Calculated properties

* As3SbSr8 in Amm2: HSEsol mean atomic volume 33 Å³/atom
* Be8KNa5O11 in P-1: r2SCAN mean atomic volume 11 Å³/atom
* CCr2Rh2 in R-3m: r2SCAN mean atomic volume 11 Å³/atom
* Cr3MnV6 in P2_1/m, spin-unpolarized: r2SCAN mean atomic volume 12 Å³/atom
* Hf4C3S in Cmmm: r2SCAN mean atomic volume 14 Å³/atom
* Cl6Mo in P-31m: r2SCAN+D3(BJ) mean atomic volume 25 Å³/atom
* beta-krypton difluoride, at 1.5 gigapascals: BEEF-vdW mean atomic volume 20 Å³/atom
* Ni2Pt3Ru in Cmmm: r2SCAN mean atomic volume 14 Å³/atom
* La6Al2Sn in Immm: r2SCAN mean atomic volume 33 Å³/atom
* CGaMo2 MAX phase, uniaxial strain ∥ [1-100]: -2%: r2SCAN mean atomic volume 13 Å³/atom
* Li2WO4 in C2: r2SCANh mean atomic volume 11 Å³/atom [experimental value: Li2WO4 (C2/c): volume 10.36 Å³/atom (diffraction)]
* Ag3H4I3Si4 in P-1: r2SCAN mean atomic volume 26 Å³/atom
* Ge3TaZr4 in I4/mcm: r2SCAN mean atomic volume 19 Å³/atom
* chalcopyrite LiInTe2 in I-42d: r2SCAN+rVV10 mean atomic volume 33 Å³/atom
* zinc selenide (ZnSe) in P4_2/mnm, (100) biaxial strain, ε = +1.5%: MACE-MPA-0 (machine-learned potential) mean atomic volume 25 Å³/atom [experimental value: unstrained ZnSe (F-43m): volume 22.76 Å³/atom (diffraction)]
* CdZn2I6 in Fdd2: r2SCAN+rVV10 mean atomic volume 42 Å³/atom
* Pt2Si2Yb in I4/mmm: r2SCAN mean atomic volume 17 Å³/atom
* MgScZr in P4/nmm: HISS mean atomic volume 24 Å³/atom
* Co4NiPt4 in I4/mmm: PBEsol mean atomic volume 13 Å³/atom
* Al9BO19Si2 in Cm: r2SCAN mean atomic volume 11 Å³/atom
* Co3F8Ni in P1: r2SCAN+U mean atomic volume 14 Å³/atom
* titanium diselenide (TiSe2) in P6_3mc, at 3 gigapascals: r2SCAN+D3(BJ) mean atomic volume 21 Å³/atom [experimental value: TiSe2 (P-3m1) at ambient pressure: volume 21.80 Å³/atom (diffraction)]
* Cd5Se3Te2 in R3m: mBEEF mean atomic volume 32 Å³/atom
* dinickel boride (Ni2B) in P6_3/mmc: rMS-RPBEl mean atomic volume 9 Å³/atom [experimental value: Ni2B (I4/mcm): volume 8.82 Å³/atom (diffraction)]